Simulation summary

| Formula | Symmetry | Method | αa (300 K) [×10⁻⁶ K⁻¹] | Coefficient of linear thermal expansion (CLTE) parallel to b at 300 K [×10⁻⁶ K⁻¹] | Linear thermal expansion coefficient along the c axis at 300 K [×10⁻⁶ K⁻¹] | lab value |
|---|---|---|---|---|---|---|
| kagome-staircase Ni3V2O8 | - | r²SCAN+U | 9.5 | 5.5 | 6.1 | linear thermal expansion coefficient = 8 10⁻⁶/K (295 K), linear thermal expansion coefficient = 8.656 10⁻⁶/K (powder, along c, 299 to 873 K, high-temperature X-ray diffraction) |
| hexagonal MoTe2 | - | r²SCAN+rVV10 | 7.6 | 7.6 | 10.3 | - |
| Nb5N6 | P63/mcm | r2SCAN | 5.9 | 5.9 | 6.7 | - |
| Y2CoMnO6 | P21/c | r²SCAN+U | 10.2 | 3.4 | 11.6 | - |